DFT results

We ran r2SCAN on CuIr2Hf [P4/mmm, no. 123] (remark: metallic, and in good metals electrons carry most of the heat) and found that its ratio of bulk to shear moduli (K/G) is 2.28, its longitudinal sound velocity is 4.71 km s⁻¹, its vt is 2.48 km s⁻¹, its average sound velocity is 2.77 km s⁻¹, its TD is 336 K and its minimum lattice thermal conductivity is 0.89 W/m-K.
We ran PBE+D3 on Pd2EuSi2 [I4/mmm, no. 139] (remark: without LO-TO splitting) and found that its top zone-centre optical mode is 388 cm^-1. Experiment gives it a highest zone-centre phonon of 339 cm⁻¹ (tetragonal ThCr2Si2-type, single crystal, 300 K, Raman scattering).
When holes in In2Sr2O5 [C2/m, no. 12] is calculated with r2SCAN + SOC, the thermopower at 300 K for a doping level of 1e+18 cm⁻³ is 680 uV/K, the thermopower at 300 K for a doping level of 1e+19 cm⁻³ is 482 uV/K, the thermopower at 300 K for a doping level of 1e+20 cm⁻³ is 286 uV/K and the thermopower at 300 K for a doping level of 1e+21 cm⁻³ is 114 uV/K.
When AgSe3 [I4/mmm, no. 139] is calculated with r2SCAN, the daylight transmittance of a 10 nm film is 42 % and the mean imaginary dielectric constant ε₂ due to interband transitions at wavelengths of 800 to 2500 nm is 43.
We ran r2SCAN+rVV10 on a (110)-oriented zinc-blende CoN surface and found that its work function is 5.12 eV.
We ran HSE06 on Au4Y4SiGe3 [Cm, no. 8] (+1.2% biaxial strain in the (010) plane) and found that its V/N is 20.9 Å³ per atom.
When Zn3MgSr2Si4 [P-4m2, no. 115] is calculated with r2SCAN, the interband part of Im ε(ω) at a photon energy of 3 eV is 23 and the interband part of Im ε(ω) at a photon energy of 5 eV is 7.2.
When AlGeF5 [Immm, no. 71] is calculated with r2SCAN (remark: has imaginary modes; without LO-TO splitting), the top zone-centre optical mode is 587 cm^-1.
When AlGa6Ag2 [P-6m2, no. 187] is calculated with r2SCAN, the V/N is 17.4 Å³ per atom.
We ran r2SCAN on CaAg2Sn [Fm-3m] and found that its K0 is 64 GPa.
We ran r2SCAN on a (0001)-oriented C14 Mn2Ti surface and found that its surface energy is 2.55 J/m².
We ran r2SCAN+rVV10 on Te-Ge-Si glass (12 at.% Ge and 8 at.% Si, balance Te) (remark: a learned potential made the glass) and found that its density is 5.32 g/cm^3.
We ran r2SCAN on Ca10V3O24P3F2 [P-6, no. 174] and found that its mean onsite force constant of the calcium atoms is 119 N/m, its mean onsite force constant of the vanadium atoms is 862 N/m, its mean onsite force constant of the phosphorus atoms is 1018 N/m, its mean onsite force constant of the oxygen atoms is 286 N/m and its mean onsite force constant of the fluorine atoms is 63 N/m.
When Li2MnSnO4 [Pc] is calculated with r2SCAN, the E_form is -1.93 eV per atom.
When RhSrBN [P4/nmm, no. 129] is calculated with r2SCAN, the volume-normalized absorption cross section of a small nanosphere in water (400–700 nm) is 31 μm²/μm³ and the volume-normalized absorption cross section of a small nanosphere in water (700–1350 nm) is 7.5 μm²/μm³.
When AgCuIn2Te2Se2 [C2] is calculated with r2SCAN + SOC (remark: The undoped crystal's own electrons and holes change the coefficient by 10 μV/K or more up to 10¹⁸ per cm³ at 300 K, up to 10¹⁹ at 600 K and up to 10²⁰ at 900 K, and the second set's often at heavier doping and lower temperature too. Those values, of which some even have their sign reversed, hang on the gap, and on giving electrons and holes the same relaxation time. r2SCAN usually makes a gap too narrow. HSE06 gives these bands a gap of 0.65 eV), the intrinsic thermopower along the most conductive direction at 300 K is -185 uV/K, the intrinsic thermopower along the most conductive direction at 600 K is -114 uV/K, the intrinsic thermopower along the most conductive direction at 900 K is -93 uV/K, the thermopower S at 300 K (undoped, direction of second-highest electrical conductivity) is -212 uV/K, the thermopower S at 600 K (undoped, direction of second-highest electrical conductivity) is -123 uV/K and the thermopower S at 900 K (undoped, direction of second-highest electrical conductivity) is -97 uV/K.
We ran r2SCAN + SOC on Be2NaCs3F8 [P-3m1, no. 164] and found that its SOC-induced valence-band spin splitting is 0.00 meV, its valence-band spin-splitting strength αv is 0.00 eV Å, its spin splitting ΔCB is 0.00 meV and its spin-splitting coefficient α for conduction electrons is 0.00 eV Å.
When InAsS [P21/m, no. 11] is calculated with HSE06 + SOC, the lowest principal conductivity over scattering time at 300 K without doping is 5.4 ×10¹⁸ per Ω m s, the lowest principal conductivity over scattering time at 600 K without doping is 9.2 ×10¹⁸ per Ω m s and the lowest principal conductivity over scattering time at 900 K without doping is 14 ×10¹⁸ per Ω m s.
When Cu2HgGeTeSe3 [Cm] is calculated with HSE06 + SOC, the maximum hole effective mass over all directions is 1.0 m0, the valence-band density-of-states effective mass is 0.43 m0 and the effective density of states at the valence band edge at 300 K is 7.1e+18 cm⁻³.
When a neutral O vacancy defect in TaLi3O4 [P2/c, no. 13] (site 4g at 0.43 0.39 0.57, O-rich) is calculated with r2SCAN, the unrelaxed defect formation energy is 6.74 eV and the ΔM_tot is 0.0 μB.
When MnP-type NiSi [Pnma] is calculated with r2SCAN, the current spin polarization (I_maj − I_min)/(I_maj + I_min) is 0.00 %, the minimum directional plasma frequency is 5.06 eV, the ωp (maximum over directions) is 5.71 eV, the bulk resistivity times mean free path, ρ0λ is 12.9 10⁻¹⁶ Ω m², the best-axis ρλ product is 10.9 10⁻¹⁶ Ω m² and the resistivity × electron MFP, worst axis is 15.2 10⁻¹⁶ Ω m².
When Pd7MnSb2Te2 [I4/mmm, no. 139] is calculated with r2SCAN, the spontaneous magnetization is 0.21 T and the degree of spin polarisation at the Fermi energy is 16 %.
When SnHfO4 [I-4m2, no. 119] (+1.6% biaxial strain in the (110) plane) is calculated with HSE06, the computed band gap Eg is 4.78 eV.
We ran r2SCAN on Fe4Pd4Pt [I4/mmm] and found that its interband part of Im ε(ω) at a photon energy of 3 eV is 14 and its interband part of Im ε(ω) at a photon energy of 5 eV is 5.5.